Simulation summary

Within PBEsol, KF (potassium fluoride) in Fm3̄m ((001) biaxial strain, ε = +1.5%) (remark: without LO-TO splitting) is found to have a highest zone-center phonon of 194 cm⁻¹. As measured, unstrained KF (Fm-3m) has a highest zone-centre phonon of 185.8 cm⁻¹. Within r2SCAN+U, K2NiPtF6 in P4/m is found to have a density of 5.12 g/cm³ and an energy above competing phases of 200 meV/atom. CaF₂ (calcium fluoride) in Fm3̄m ((001) biaxial strain, ε = +4.5%) was studied in PET-OMat-S (machine-learned potential), where its energy relative to the unstrained cell equals 28.57 meV/atom and its mean in-plane stress, positive in tension equals 6.772 GPa. Within r2SCAN+U, LiV₃O₆ in P1 is found to have a density of 4.39 g/cm³ and an energy above competing phases of 46 meV/atom. Within r²SCAN, Rb4PdO3 in Imma is found to have a density of 4.60 g/cm³, an energy above competing phases of 147 meV/atom and a cohesive energy of 2.90 eV/atom. Within r²SCAN, Rb₂TeSe₄ in C2/m is found to have an electronic permittivity of 7.13. Within PBE, WNbMo₂ in Fm3̄m is found to have a formation energy of -0.1 eV per atom. Within r²SCAN, K₂LiScSb₂ in C222 is found to have a density of 3.20 g/cm³, an energy above competing phases of -52 meV/atom and a cohesive energy of 2.93 eV/atom. NiPtAl₂ in Fm3̄m was studied in PBE, where its magnetic moment equals 0.0 μB per atom. Within r2SCAN+rVV10, LiNbO3-type lithium osmate is found to have a formation energy of -1.5 eV per atom. HfTaRh₄B₄ in P1 was studied in r²SCAN, where its density equals 11.75 g/cm³, its energy above competing phases equals 18 meV/atom, its cohesive energy equals 6.80 eV/atom and its states at Fermi level equals 0.34 per eV per atom. Within PET-OMAD-S (machine-learned potential), rock-salt rubidium bromide is found to have a shear modulus (Hill average) of 6.79 GPa, a Young's modulus (Hill average) of 17.24 GPa, an elastic constant C11 of 31.12 GPa, an elastic constant C12 of 3.10 GPa, an elastic constant C44 of 3.99 GPa and a highest zone-centre vibration of the computed cell of 85.79 cm⁻¹. Measurements on RbBr (Fm-3m) find a shear modulus of 6.5 GPa (polycrystal, 298 K), a Young's modulus of 16.71 GPa (NaCl structure, polycrystal, 298 K, Voigt-Reuss-Hill average of single-crystal constants, from single-crystal elastic constants), a C11 of 31.52 GPa (cubic, single crystal, 300 K), a C12 of 5 GPa (cubic, single crystal, 300 K) and a C44 of 3.8 GPa (295 K).